Computed values

BaAgSb [P63/mmc] by hybrid DFT (HSE06) -> cell volume per atom 31.9 Å³/atom [experiment: volume 30.99 Å³/atom (diffraction)]
Au-Ga compound AuGa2 [Fm-3m], pressurized to 2.5 GPa by DFT (r2SCAN) -> cell volume per atom 18.4 Å³/atom [experiment: AuGa2 (Fm-3m) at ambient pressure: volume 18.57 Å³/atom (diffraction)]
BiTlTeSe [C2/m] by DFT-PBE -> cell volume per atom 33.2 Å³/atom
B2 MoW [Pm-3m] by DFT (LDA) -> cell volume per atom 15.2 Å³/atom
ordered Cs0.75K0.25H [Pm-3m] by DFT-PBEsol -> cell volume per atom 29.1 Å³/atom
Li-Sr-Mg compound Li2SrMg3 [P6/mmm] by DFT (r2SCAN) -> cell volume per atom 27.1 Å³/atom
C14 Laves phase Mg2Ba by DFT (r2SCAN) -> cell volume per atom 33.9 Å³/atom [experiment: volume 34.16 Å³/atom (diffraction)]
zinc telluride by PET-OMAD-S+D3(BJ) (machine-learned potential) -> cell volume per atom 27.0 Å³/atom [experiment: volume 28.22 Å³/atom (diffraction)]
Mg2CaSbAs [P-3m1], 2:2 superlattice by PET-OMAD-S (machine-learned potential) -> cell volume per atom 25.3 Å³/atom
uranium vanadium oxide UV2O6 [P-31m] by r2SCAN+U -> cell volume per atom 11.4 Å³/atom
rubidium silver oxide RbAg3O2 [Cmme] by DFT (r2SCAN) -> cell volume per atom 23.6 Å³/atom
beta-tin [I4_1/amd], pressurized to 1 GPa by MACE-MPA-0 (machine-learned potential) -> cell volume per atom 27.8 Å³/atom [experiment: Sn (I41/amd) at ambient pressure: volume 27.05 Å³/atom (diffraction)]